DFT results

monoclinic B₂O₃ (Cc)
functional: r2SCAN
shear modulus μ: 169 GPa
Young's modulus (Y): 394 GPa
measured: B2O3 (amorphous): shear modulus = 6.4 GPa (solid-like (unrelaxed) modulus of the glass), Young's modulus = 17.4 GPa (293 K)

GaPO4 (I-4)
functional: r2SCAN
shear modulus μ: 20.1 GPa
Young's modulus (Y): 48.0 GPa
Poisson ratio (ν): 0.20
density: 3.07 g/cm^3
K: 24.8 GPa
universal anisotropy: 0.88
measured: GaPO4 (P3121): density = 3570 kg/m³

tetragonal Ga₂AgMg (I4/mmm)
functional: r2SCAN
shear modulus μ: 15.7 GPa
Young's modulus (Y): 43.5 GPa
Poisson ratio (ν): 0.39
density: 6.40 g/cm^3
K: 66.2 GPa
universal anisotropy: 1.3

orthorhombic AuPd₅Ti₆ (Immm)
functional: r2SCAN
shear modulus μ: 64.4 GPa
Young's modulus (Y): 171 GPa
Poisson ratio (ν): 0.33
density: 8.99 g/cm^3
K: 162 GPa
universal anisotropy: 1.2

orthorhombic SnIn₂MgN₄ (Pmn2₁)
functional: r2SCAN
shear modulus μ: 61 GPa
Young's modulus (Y): 160 GPa

monoclinic RhPtSe₄ (P2/m)
functional: r2SCAN+rVV10
shear modulus μ: 34.2 GPa
Young's modulus (Y): 87.8 GPa
Poisson ratio (ν): 0.28
density: 8.54 g/cm^3
K: 59.7 GPa
universal anisotropy: 1.5

LaCoSiN (P4/nmm)
functional: r2SCAN
shear modulus μ: 86.7 GPa
Young's modulus (Y): 220 GPa
Poisson ratio (ν): 0.27
density: 6.62 g/cm^3
K: 157 GPa
universal anisotropy: 0.08

wurtzite AlSb (P63mc)
functional: r2SCAN
shear modulus μ: 32 GPa
Young's modulus (Y): 80 GPa
measured: AlSb (zincblende, F-43m): shear modulus = 31.1 GPa (isotropic polycrystal average), Young's modulus = 79.4 GPa (isotropic polycrystal average)

hexagonal Os₂Gd (P6₃/mmc)
functional: r2SCAN
shear modulus μ: 49.8 GPa
Young's modulus (Y): 139 GPa
Poisson ratio (ν): 0.39
density: 16.5 g/cm^3
K: 216 GPa
universal anisotropy: 0.05

rhombohedral KBe₂BO₃F₂ (R-3c)
functional: r2SCAN
shear modulus μ: 40.8 GPa
Young's modulus (Y): 97.6 GPa
Poisson ratio (ν): 0.20
density: 2.44 g/cm^3
K: 27.9 GPa
universal anisotropy: 6.3
measured: bulk modulus = 31 GPa (synchrotron powder XRD to 10.2 GPa); KBe2BO3F2 (R32): density = 2.4 g/cm³ (single crystal)

orthorhombic ZnCo₂Zr₂ (Immm)
functional: r2SCAN
shear modulus μ: 49 GPa
Young's modulus (Y): 131 GPa

trigonal MoBeO₄ (P3₁21)
functional: r2SCAN
shear modulus μ: 21 GPa
Young's modulus (Y): 43 GPa

cubic SnCu₆O₈ (Fm-3m)
functional: r2SCAN
shear modulus μ: 41.5 GPa
Young's modulus (Y): 114 GPa
Poisson ratio (ν): 0.37
density: 5.46 g/cm^3
K: 150 GPa
universal anisotropy: 0.04

tetragonal AlAuNi₂ (P4/mmm)
functional: r2SCAN
shear modulus μ: 87.5 GPa
Young's modulus (Y): 228 GPa
Poisson ratio (ν): 0.30
density: 11.1 g/cm^3
K: 190 GPa
universal anisotropy: 0.73

tetragonal PtMg₂ (I4/mcm)
functional: r2SCAN
shear modulus μ: 43.3 GPa
Young's modulus (Y): 109 GPa
Poisson ratio (ν): 0.26
density: 7.21 g/cm^3
K: 76.0 GPa
universal anisotropy: 1.2

orthorhombic Sn₅Ni₆Ca₃ (Immm)
functional: r2SCAN
shear modulus μ: 39.2 GPa
Young's modulus (Y): 101 GPa
Poisson ratio (ν): 0.29
density: 6.77 g/cm^3
K: 77.8 GPa
universal anisotropy: 0.62

cubic InCu₄Zr (F-43m)
functional: r2SCAN
shear modulus μ: 43.0 GPa
Young's modulus (Y): 117 GPa
Poisson ratio (ν): 0.36
density: 8.76 g/cm^3
K: 140 GPa
universal anisotropy: 2.0

tetragonal Bi₂SrNa (P4/mmm)
functional: r2SCAN+rVV10
shear modulus μ: 20 GPa
Young's modulus (Y): 50 GPa

cubic IrNbTaZr (F-43m)
functional: r2SCAN
shear modulus μ: 77.8 GPa
Young's modulus (Y): 207 GPa
Poisson ratio (ν): 0.33
density: 13.3 g/cm^3
K: 206 GPa
universal anisotropy: 0.24

orthorhombic Hf₃Se (Cmcm)
functional: r2SCAN
shear modulus μ: 51 GPa
Young's modulus (Y): 134 GPa

tetragonal Zn₄HfMg₃ (I4/mmm)
functional: r2SCAN
shear modulus μ: 37.1 GPa
Young's modulus (Y): 94.6 GPa
Poisson ratio (ν): 0.27
density: 6.15 g/cm^3
K: 69.5 GPa
universal anisotropy: 2.8

LaTiMnGe2 (I-4m2)
functional: r2SCAN
shear modulus μ: 55.2 GPa
Young's modulus (Y): 136 GPa
Poisson ratio (ν): 0.24
density: 6.35 g/cm^3
K: 85.8 GPa
universal anisotropy: 0.14

triclinic In(IO₃)₂(OH)·H₂O (P-1)
functional: r2SCAN+rVV10
shear modulus μ: 20.5 GPa
Young's modulus (Y): 50.7 GPa
Poisson ratio (ν): 0.24
density: 4.76 g/cm^3
K: 25.5 GPa
universal anisotropy: 2.2

IrAl3 (P63/mmc)
functional: r2SCAN
shear modulus μ: 63 GPa
Young's modulus (Y): 169 GPa

monoclinic Al₈CoFe₂ (C2/m)
functional: r2SCAN
shear modulus μ: 69 GPa
Young's modulus (Y): 170 GPa

rhombohedral Bi₈Se₃ (R-3m)
functional: r2SCAN+rVV10
shear modulus μ: 20 GPa
Young's modulus (Y): 50 GPa

rhombohedral Sc₂SiTe (R-3m)
functional: r2SCAN
shear modulus μ: 44.1 GPa
Young's modulus (Y): 110 GPa
Poisson ratio (ν): 0.24
density: 4.40 g/cm^3
K: 71.6 GPa
universal anisotropy: 0.56

Ba2CuZn2P3 (P63/mmc)
functional: r2SCAN
shear modulus μ: 42.6 GPa
Young's modulus (Y): 105 GPa
Poisson ratio (ν): 0.23
density: 5.17 g/cm^3
K: 64.5 GPa
universal anisotropy: 0.06

Pr6N3S4Br (Pnma)
functional: r2SCAN
shear modulus μ: 38.8 GPa
Young's modulus (Y): 99.4 GPa
Poisson ratio (ν): 0.28
density: 5.59 g/cm^3
K: 75.6 GPa
universal anisotropy: 0.17

monoclinic Bi₂Te₂S (P2₁/m)
functional: r2SCAN+rVV10
shear modulus μ: 12.1 GPa
Young's modulus (Y): 32.4 GPa
Poisson ratio (ν): 0.35
density: 7.23 g/cm^3
K: 33.7 GPa
universal anisotropy: 3.4
measured: Bi2Te2S (tetradymite, R-3m): density = 7.3 g/cm³

cubic Mg₄GeP₄ (P-43m)
functional: r2SCAN
shear modulus μ: 32 GPa
Young's modulus (Y): 81 GPa

rhombohedral Ni₂Mg₃ (R-3)
functional: r2SCAN
shear modulus μ: 29.0 GPa
Young's modulus (Y): 76.1 GPa
Poisson ratio (ν): 0.31
density: 3.93 g/cm^3
K: 67.7 GPa
universal anisotropy: 0.53